Calculated properties

Experimentally, BaB2O4 (β, R3c) has a band gap of 6.2 eV (single crystal, 298 K, direct). orthorhombic barium metaborate (BaB2O4) (Imma) was studied in HSE, where its computed E_gap equals 6.8 eV.
monoclinic silver(I) permanganate (AgMnO4) (P21/c) was studied in HSE, where its computed E_gap equals 1.4 eV.
Within HSE, trigonal Tm2H2BrCl3 (P3m1) (remark: 4f levels left out) is found to have a computed E_gap of 5.2 eV.
Measurements on Y2SiO5 (C2/c) find an optical gap of 6.69 eV (8 K). Within SCAN0, orthorhombic yttrium monosilicate (Y2SiO5) (Pnma) is found to have a computed E_gap of 7.1 eV.
Within r2SCAN+SOC, monoclinic BiSc3SbTe (P2/c) (2/2 superlattice) is found to have a computed E_gap of 0.0 eV.
Within r²SCAN, orthorhombic NiSr2Si (Amm2) is found to have a computed E_gap of 0.0 eV.
monoclinic AlGa2PAs2 (Cm) was studied in r2SCANh, where its computed E_gap equals 2.2 eV.
Within HSE, orthorhombic LaRb3O3 (Imma) is found to have a computed E_gap of 2.5 eV.
Within HSE, a chemically disordered alloy of ZnSn0.375Ge0.625As2 (I-42d) is found to have a computed E_gap of 0.9 eV.
monoclinic MoBiS (C2/m) was studied in HSE, where its computed E_gap equals 0.0 eV.
Within HSE, tetragonal Ga2SbS4 (I4/m) (biaxially strained by +2.4% in the (001) plane) (remark: doubtful: a missing or small moment may come from starting with too little spin, or none) is found to have a computed E_gap of 0.0 eV.
A random alloy of ZrS1.744O0.256 (P-3m1) was studied in HSE, where its computed E_gap equals 1.9 eV.